Task: estimate the DFT-r2SCAN result for CaGeN (P4/nmm).
Answer: V/N 16 Å^3/atom

Q: What does HSE06@PBE give for Sb2Se3 (No. 62) (-1.5% biaxial strain in the (100) plane) (remark: doubtful)?
A: The theoretical band gap is 1.1 eV.
When unstrained Sb2Se3 (Pnma) is measured, the band gap is 1.2 eV (300 K).

Task: estimate the DFT-HSE06 result for Lu2LiNaO4 (No. 160).
Answer: formation energy -2.9 eV atom⁻¹

Q: What does DFT-PBEsol give for wurtzite CuCl (No. 186)?
A: The softest optical mode frequency at q = 0 (negative if unstable) is 39.91 1/cm.

Task: estimate the MACE-MPA-0+D3(BJ) (machine-learned potential) result for an atomically thin sheet of TiHf2S3Se3 (No. 8) (1 layer).
Answer: cleavage energy 0.5 J/m²

Q: What does MS2 give for O3-RhNaO2 (-4.5% biaxial strain in the (0001) plane, other dimensions held)?
A: The directionally averaged hole effective mass (harmonic mean) is 2.840 m_e.

Q: What does r2SCAN+U give for LiCoF4 (P21/c)?
A: The formation energy is -2.5 eV atom⁻¹.

Q: What does DFT (LDA) give for the (110) surface of Cu (Fm-3m) (7.5 Å film) (remark: doubtful: it includes the strain energy of another functional's geometry)?
A: The surface energy σ is 2.3 J/m².
Experiment gives Cu (Fm-3m) a mean surface energy of 1.65 J/m².

Task: estimate the DFT-r2SCAN result for PdNa2C2 (No. 164).
Answer: V/N 18 Å^3/atom

Task: estimate the DFT-PBEsol result for rock-salt CaO (Fm-3m) (-0.8% uniaxial strain along [111]).
Answer: softest optical mode frequency at q = 0 (negative if unstable) 278.6 1/cm

Task: estimate the GFN1-xTB (tight binding) result for ZrSi4C5 (No. 82).
Answer: softest optical mode frequency at q = 0 (negative if unstable) 162.4 1/cm

Q: What does G0W0 with the Bethe-Salpeter equation (from r2SCAN) give for CsK2HoP2O8 (No. 164) (remark: 4f levels left out)?
A: The lowest direct excitonic transition energy from G₀W₀ and the Bethe–Salpeter equation is 7.56 eV and the theoretical excitonic binding energy entering the optical bandgap is 0.82 eV.

Q: What does r2SCAN+rVV10 give for the Cu4Cs2O3(001) surface (No. 12) (another cut) (remark: may be polar)?
A: The surface energy σ is 0.3 J/m².

Task: estimate the DFT-r2SCAN result for CdK2O2 (No. 60).
Answer: V/N 19 Å^3/atom
Measurements on it find a volume of 19.20 Å³/atom (diffraction).

Task: estimate the DFT-r2SCAN result for Sb2O3 (No. 227).
Answer: electron density-of-states effective mass 1.55 m_e, m*_e along the lightest axis 0.69 m_e, effective electron mass m_n* in the direction of largest mass 0.69 m_e, splitting between the lowest and next conduction bands at the conduction band minimum 0.00 eV, m*_DOS,h 19.44 m_e and hole effective mass in the lightest direction 4.38 m_e

Task: estimate the DFT-PBEsol result for Ni2CaGe2 (No. 139).
Answer: V/N 16 Å^3/atom